Simulation summary

Q: What does PBEsol+SOC give for the (001) rocksalt NpS surface (film thickness 8.1 Å)?
A: The net magnetic moment is 1.7 μB/atom.

Q: What does r2SCAN give for Rh₂NiCoLa₈ (space group Cmmm)?
A: The net magnetic moment is 0.0 μB/atom.

Q: What does MS-B86bl give for MnIrO4 (space group C2/m) (remark: doubtful)?
A: The net magnetic moment is 0.3 μB/atom.

Task: estimate the rev-vdW-DF2 result for As (space group Pm-3m).
Answer: net magnetic moment 0.0 μB/atom

Q: What does r2SCAN+rVV10 give for (NH4)2NbCl6 (space group Fm-3m)?
A: The net magnetic moment is 0.1 μB/atom.

Q: What does r2SCAN give for Pd₅B₂ (space group C2/c)?
A: The net magnetic moment is 0.0 μB/atom.

Task: estimate the r2SCAN+rVV10 result for NdPrTe₂ (space group P6₃mc) (remark: 4f moments left out).
Answer: net magnetic moment 0.0 μB/atom

Experimentally, unstrained CoPt (P4/mmm) has a net moment of 1.2 μB/atom.
Task: estimate the LDA result for L10 CoPt (space group P4/mmm) (+4.5% biaxial strain in the (001) plane, other dimensions held).
Answer: net magnetic moment 1.1 μB/atom

Q: What does HSE06+D3 give for Ga₂AgLiPo₄ (space group I-4)?
A: The net magnetic moment is 0.0 μB/atom.

Task: estimate the r2SCAN+rVV10 result for VCu₃Te₃Se (space group R3m).
Answer: net magnetic moment 0.0 μB/atom

Task: estimate the r2SCAN+rVV10 result for yellow-phase SnRbI₃ (space group Pnma).
Answer: net magnetic moment 0.0 μB/atom

Task: estimate the BEEF-vdW result for CoFCl (space group P2₁/m).
Answer: net magnetic moment 1.0 μB/atom